Simulation summary

Within r2SCAN meta-GGA, SbOCl (space group P21/c) is found to have a bulk over shear modulus of 1.48, a longitudinal sound speed of 2.73 km/s, a transverse sound speed of 1.63 km/s, a mean sound speed of 1.80 km/s, a Debye temperature of 189 K and a minimum lattice thermal conductivity of 0.41 W/(m K).
Within r2SCAN+rVV10, BiSbS3 (space group Pnma) is found to have a bulk over shear modulus of 1.79, a longitudinal sound speed of 3.24 km/s, a transverse sound speed of 1.84 km/s, a mean sound speed of 2.04 km/s, a Debye temperature of 208 K and a minimum lattice thermal conductivity of 0.45 W/(m K).
Within r2SCAN meta-GGA, Zr3Pd4Sb4 (space group Pm) (remark: metallic, and in good metals electrons carry most of the heat) is found to have a bulk over shear modulus of 2.69, a longitudinal sound speed of 4.46 km/s, a transverse sound speed of 2.22 km/s, a mean sound speed of 2.50 km/s, a Debye temperature of 269 K and a minimum lattice thermal conductivity of 0.65 W/(m K).
Within r2SCAN meta-GGA, BaZn2V2O8 (space group R-3) is found to have a bulk over shear modulus of 1.90, a longitudinal sound speed of 5.13 km/s, a transverse sound speed of 2.85 km/s, a mean sound speed of 3.18 km/s, a Debye temperature of 404 K and a minimum lattice thermal conductivity of 1.1 W/(m K).
MgNb3Fe8 (space group R3m) was studied in r2SCAN meta-GGA (remark: metallic, and in good metals electrons carry most of the heat), where its bulk over shear modulus equals 1.62, its longitudinal sound speed equals 5.94 km/s, its transverse sound speed equals 3.46 km/s, its mean sound speed equals 3.84 km/s, its Debye temperature equals 479 K and its minimum lattice thermal conductivity equals 1.3 W/(m K).
Within r2SCAN meta-GGA, Ta2MoFe (space group Fm-3m) (remark: metallic, and in good metals electrons carry most of the heat) is found to have a bulk over shear modulus of 2.04, a longitudinal sound speed of 5.13 km/s, a transverse sound speed of 2.79 km/s, a mean sound speed of 3.11 km/s, a Debye temperature of 372 K and a minimum lattice thermal conductivity of 0.96 W/(m K).
ordered SrMg0.5Zn0.5Pd (space group Ibam) was studied in r2SCAN meta-GGA (remark: metallic, and in good metals electrons carry most of the heat), where its bulk over shear modulus equals 2.17, its longitudinal sound speed equals 3.49 km/s, its transverse sound speed equals 1.86 km/s, its mean sound speed equals 2.08 km/s, its Debye temperature equals 213 K and its minimum lattice thermal conductivity equals 0.48 W/(m K).
FeNi3Pt (space group P-1) was studied in r2SCAN meta-GGA (remark: metallic, and in good metals electrons carry most of the heat), where its bulk over shear modulus equals 2.55, its longitudinal sound speed equals 5.23 km/s, its transverse sound speed equals 2.65 km/s, its mean sound speed equals 2.97 km/s, its Debye temperature equals 388 K and its minimum lattice thermal conductivity equals 1.1 W/(m K).
Within r2SCAN meta-GGA, NbRhP2 (space group Pnma) (remark: metallic, and in good metals electrons carry most of the heat) is found to have a bulk over shear modulus of 1.87, a longitudinal sound speed of 6.77 km/s, a transverse sound speed of 3.78 km/s, a mean sound speed of 4.21 km/s, a Debye temperature of 513 K and a minimum lattice thermal conductivity of 1.3 W/(m K).
Within r2SCAN meta-GGA, L12 ZrAl3 (space group Pm-3m) (remark: metallic, and in good metals electrons carry most of the heat) is found to have a bulk over shear modulus of 1.52, a longitudinal sound speed of 7.06 km/s, a transverse sound speed of 4.18 km/s, a mean sound speed of 4.63 km/s, a Debye temperature of 536 K and a minimum lattice thermal conductivity of 1.3 W/(m K). Measurements on ZrAl3 (I4/mmm) find a Debye temperature of 577 K (single crystal, 295 K, from elastic constants, ultrasonic velocities).
Within r2SCAN meta-GGA, ThPdAl (space group P-62m) (remark: metallic, and in good metals electrons carry most of the heat) is found to have a bulk over shear modulus of 2.65, a longitudinal sound speed of 4.20 km/s, a transverse sound speed of 2.10 km/s, a mean sound speed of 2.36 km/s, a Debye temperature of 253 K and a minimum lattice thermal conductivity of 0.61 W/(m K).
Within r2SCAN meta-GGA, Sc6Ru7Ga16 (space group Fm-3m) (remark: metallic, and in good metals electrons carry most of the heat) is found to have a bulk over shear modulus of 2.17, a longitudinal sound speed of 5.36 km/s, a transverse sound speed of 2.86 km/s, a mean sound speed of 3.20 km/s, a Debye temperature of 377 K and a minimum lattice thermal conductivity of 0.97 W/(m K).
(O2)Bi2F6 (space group Cmce) was studied in r2SCAN+rVV10, where its bulk over shear modulus equals 1.32, its longitudinal sound speed equals 2.80 km/s, its transverse sound speed equals 1.72 km/s, its mean sound speed equals 1.90 km/s, its Debye temperature equals 229 K and its minimum lattice thermal conductivity equals 0.57 W/(m K).
Within r2SCAN meta-GGA, MgAg5 (space group R32) (remark: metallic, and in good metals electrons carry most of the heat) is found to have a bulk over shear modulus of 3.26, a longitudinal sound speed of 3.82 km/s, a transverse sound speed of 1.78 km/s, a mean sound speed of 2.01 km/s, a Debye temperature of 231 K and a minimum lattice thermal conductivity of 0.61 W/(m K).
Within r2SCAN meta-GGA, rock salt LuSe (space group Fm-3m) (remark: metallic, and in good metals electrons carry most of the heat) is found to have a bulk over shear modulus of 2.89, a longitudinal sound speed of 3.77 km/s, a transverse sound speed of 1.84 km/s, a mean sound speed of 2.06 km/s, a Debye temperature of 219 K and a minimum lattice thermal conductivity of 0.53 W/(m K).
Within r2SCAN meta-GGA, Y3Cu7Zn2 (space group R-3m) (remark: metallic, and in good metals electrons carry most of the heat) is found to have a bulk over shear modulus of 2.49, a longitudinal sound speed of 4.65 km/s, a transverse sound speed of 2.38 km/s, a mean sound speed of 2.66 km/s, a Debye temperature of 315 K and a minimum lattice thermal conductivity of 0.82 W/(m K).
CaPt2ZnGa (space group I-4m2) was studied in r2SCAN meta-GGA (remark: metallic, and in good metals electrons carry most of the heat), where its bulk over shear modulus equals 4.60, its longitudinal sound speed equals 3.71 km/s, its transverse sound speed equals 1.52 km/s, its mean sound speed equals 1.72 km/s, its Debye temperature equals 193 K and its minimum lattice thermal conductivity equals 0.53 W/(m K).
C11H11NO3 (space group P-1) was studied in r2SCAN+rVV10, where its bulk over shear modulus equals 2.22, its longitudinal sound speed equals 3.90 km/s, its transverse sound speed equals 2.07 km/s, its mean sound speed equals 2.32 km/s, its Debye temperature equals 331 K and its minimum lattice thermal conductivity equals 1.0 W/(m K).
Within r2SCAN meta-GGA, CdO (space group P63/mmc) is found to have a bulk over shear modulus of 4.78, a longitudinal sound speed of 4.70 km/s, a transverse sound speed of 1.90 km/s, a mean sound speed of 2.15 km/s, a Debye temperature of 258 K and a minimum lattice thermal conductivity of 0.77 W/(m K). In experiments on CdO (NaCl structure, Fm-3m), the Debye temperature is 255 K (diffraction, neutral-atom scattering factors, X-ray Debye-Waller factors).
Ba2ZnSb2 (space group Ibam) was studied in r2SCAN+rVV10, where its bulk over shear modulus equals 1.85, its longitudinal sound speed equals 3.39 km/s, its transverse sound speed equals 1.90 km/s, its mean sound speed equals 2.12 km/s, its Debye temperature equals 192 K and its minimum lattice thermal conductivity equals 0.37 W/(m K).
Within r2SCAN meta-GGA, Mg2Pt6B (space group P4/mmm) (remark: metallic, and in good metals electrons carry most of the heat) is found to have a bulk over shear modulus of 3.38, a longitudinal sound speed of 4.24 km/s, a transverse sound speed of 1.95 km/s, a mean sound speed of 2.20 km/s, a Debye temperature of 267 K and a minimum lattice thermal conductivity of 0.75 W/(m K).
Within r2SCAN meta-GGA, MgAu2Ga2 (space group P63/mmc) (remark: metallic, and in good metals electrons carry most of the heat) is found to have a bulk over shear modulus of 10.2, a longitudinal sound speed of 3.24 km/s, a transverse sound speed of 0.95 km/s, a mean sound speed of 1.09 km/s, a Debye temperature of 120 K and a minimum lattice thermal conductivity of 0.39 W/(m K).
Ba2AgSn6 (space group P-3m1) was studied in r2SCAN meta-GGA (remark: metallic, and in good metals electrons carry most of the heat), where its bulk over shear modulus equals 2.38, its longitudinal sound speed equals 2.99 km/s, its transverse sound speed equals 1.55 km/s, its mean sound speed equals 1.73 km/s, its Debye temperature equals 167 K and its minimum lattice thermal conductivity equals 0.35 W/(m K).
La2CuAl3 (space group P63/mmc) was studied in r2SCAN meta-GGA (remark: metallic, and in good metals electrons carry most of the heat), where its bulk over shear modulus equals 1.88, its longitudinal sound speed equals 4.75 km/s, its transverse sound speed equals 2.65 km/s, its mean sound speed equals 2.95 km/s, its Debye temperature equals 317 K and its minimum lattice thermal conductivity equals 0.73 W/(m K).